DFT results

Crystal, Space group, System, Functional, Remark, Result, experiment
Sr2Rh2Cd, Immm, -, r²SCAN, -, ωp 3.42 eV; square root of the mean-square Fermi velocity 4.38 ×10⁵ m/s; product of electrical resistivity ρ and carrier mean free path λ 20.2 ×10⁻¹⁶ Ω m²; minimum plasma frequency 2.68 eV; ħω_p (max) 4.26 eV; resistivity–mean free path product along the best axis 13.8 ×10⁻¹⁶ Ω m², -
"crystalline Nb₃Mo/a-Al₂O₃, with 2 O/nm² at the interface", -, -, r²SCAN, a learned potential made the glass, work function of the separated electrode 4.566 eV; unrelaxed interfacial separation energy per unit area 2.601 J m⁻², -
orthorhombic Rb₂UCl₅, Pnma, -, r2SCAN+U, -, mean Bader atomic volume of rubidium 27.6 Å3; mean Bader atomic volume of uranium 21.7 Å3; mean Bader atomic volume of chlorine 33.6 Å3, -
orthorhombic ZrRuRhPt, Pmmm, -, r²SCAN, -, EFG tensor eigenvalue Vzz for Zr -0.80 ×10²¹ V/m²; zirconium electric field gradient (EFG) asymmetry parameter 0.96; modulus of the zirconium nuclear quadrupole coupling e²Qq/h 3.43 MHz; highest NQR transition frequency for Zr 0.913 MHz, -
C30H18, P21/c, at 4 GPa, HSE06+D3, -, V/N 7.9 A^3/atom, "C30H18 (P21/c) at ambient pressure: volume 9.30 Å³/atom (100 K, diffraction)"
Sc6GeP2Te3, C2/m, -, r²SCAN, -, nearest-neighbour bond length d(Sc–P) 2.64 angstrom; nearest-neighbour bond length d(Sc–Ge) 2.70 angstrom; nearest-neighbour bond length d(Sc–Te) 2.95 angstrom, -
monoclinic Ca₃Cu₂Ge₄, C2/m, -, r²SCAN, -, bulk elastic modulus 66 GPa, -
tetragonal Th₂Rh₂Cd, P4/mbm, -, r²SCAN, -, "ωp,mid/ωp,max (principal values) 0.86; solar absorptance αs (flat surface) 38 %; luminous transmittance in daylight (10 nm film) 22 %; −Re(ε)/Im(ε) at a wavelength of 633 nm 0.21; reflectance (633 nm) 60 %; polarization-dependent reflectance difference (633 nm) 2 points", -
orthorhombic BaPbS₂, Amm2, -, r2SCAN+rVV10, -, electron effective mass in the lightest direction 0.20 m0; largest principal value of the conduction-band effective mass tensor 3.03 m0; energy separation to the next conduction band at the CBM 0.62 eV; minimum energy separation to the next conduction band for states near the CBM 0.28 eV; splitting between the spin-up and spin-down conduction band minima 0.00 eV; minimum eigenvalue of the hole effective-mass tensor 0.38 m0, -
monoclinic C₉H₁₆N₃O₂P, P2₁, -, r2SCAN+rVV10, -, E_form -0.22 eV per atom, -
C38H38O4, P-1, -, r2SCAN+rVV10 shifted to the HSE06 gap, -, long-wavelength limit of the optical refractive index n∞ 1.79; ion-clamped dielectric constant 3.21; refractive index at 589 nm 1.85; optical anisotropy Δn in the long-wavelength limit 0.282; Δn at 589 nm 0.345; Abbe's number 17, -
tetragonal ZrRh₄Zn₂Ga, P4/mmm, -, r²SCAN, -, spectral reflectance R(λ) at 450 nm 51 %; spectral reflectance R(λ) at 550 nm 53 %; spectral reflectance R(λ) at 633 nm 48 %; spectral reflectance R(λ) at 650 nm 48 %, -
monoclinic NaSb(SO₄)₂, C2/m, -, r²SCAN, -, effective hole mass parallel to b 1.0 m0; mh* (∥ a) 4.1 m0, -
orthorhombic MgInTiS₄, Imma, -, r²SCAN, -, modulus of the indium nuclear quadrupole coupling e²Qq/h 76.8 MHz; highest NQR transition frequency for In 12.6 MHz; EFG tensor eigenvalue Vzz for Ti -6.57 ×10²¹ V/m²; titanium electric field gradient (EFG) asymmetry parameter 0.78; modulus of the titanium nuclear quadrupole coupling e²Qq/h 39.3 MHz; highest NQR transition frequency for Ti 7.87 MHz, -
orthorhombic FeCoPt₂, Pmmm, -, r²SCAN, doubtful: it includes the strain energy of another functional's geometry, E_form -0.25 eV per atom, -
cubic Pd₃CrS₄, P-43m, -, r²SCAN, -, single-crystal elastic constant C11 91.2 GPa; single-crystal elastic constant C12 34.6 GPa; single-crystal elastic constant C44 3.8 GPa, -